Crystal & Symmetry & System & Method & Result & measured \\
\hline
VNb$_{2}$CN$_{2}$ & I4mm & - & PET-OMAD-S (machine-learned potential) & lowest Γ-point phonon frequency excluding acoustic modes (imaginary reported as negative) 121.5 cm⁻¹ & - \\
GaAl2N3 & I4/mmm & - & PBEsol & lowest Γ-point phonon frequency excluding acoustic modes (imaginary reported as negative) 203.0 cm⁻¹; isotropic average of the lattice thermal conductivity tensor at 300 K 27.37 W m⁻¹ K⁻¹; phonon thermal conductivity κ$_{ph}$ in the plane normal to c at 300 K 31.36 W m⁻¹ K⁻¹; Tr(κ$_{L}$)/3 at 300 K with zero isotopic mass variance 27.53 W m⁻¹ K⁻¹ & - \\
PtNiGeSi & Pmc21 & - & MACE-MPA-0 (machine-learned potential) & lowest Γ-point phonon frequency excluding acoustic modes (imaginary reported as negative) 76.11 cm⁻¹ & - \\
NbTaC$_{2}$ & P4/mmm & - & PBE & lowest Γ-point phonon frequency excluding acoustic modes (imaginary reported as negative) 176.3 cm⁻¹ & - \\
Zn$_{3}$Cd$_{5}$S$_{8}$ & Cm & - & Stillinger-Weber (force field) & lowest Γ-point phonon frequency excluding acoustic modes (imaginary reported as negative) 60.88 cm⁻¹ & - \\
TaB2 & P6/mmm & on the lattice of HfB2 & PET-OMAD-S (machine-learned potential) & lowest Γ-point phonon frequency excluding acoustic modes (imaginary reported as negative) 331.8 cm⁻¹ & - \\
PtRuGeSi & P4mm & - & PET-OMat-S (machine-learned potential) & lowest Γ-point phonon frequency excluding acoustic modes (imaginary reported as negative) 96.21 cm⁻¹ & - \\
hcp scandium & P6$_{3}$/mmc & under uniaxial strain of -4.5% in the [0001] direction, other dimensions fixed & PBEsol & lowest Γ-point phonon frequency excluding acoustic modes (imaginary reported as negative) 149.3 cm⁻¹; ρ$_{ab}$ (phonon-limited, 300 K) 53.06 μΩ cm; 300 K lattice-scattering resistivity along c 19.43 μΩ cm; electron-phonon coupling constant λ 0.486; electron MFP at 300 K 2.666 nm & unstrained Sc (P63/mmc): resistivity 70.9 μΩ cm (in the basal plane, 295 K, handbook value); unstrained Sc (hcp, P63/mmc): resistivity 30 μΩ cm (along c, 298 K) \\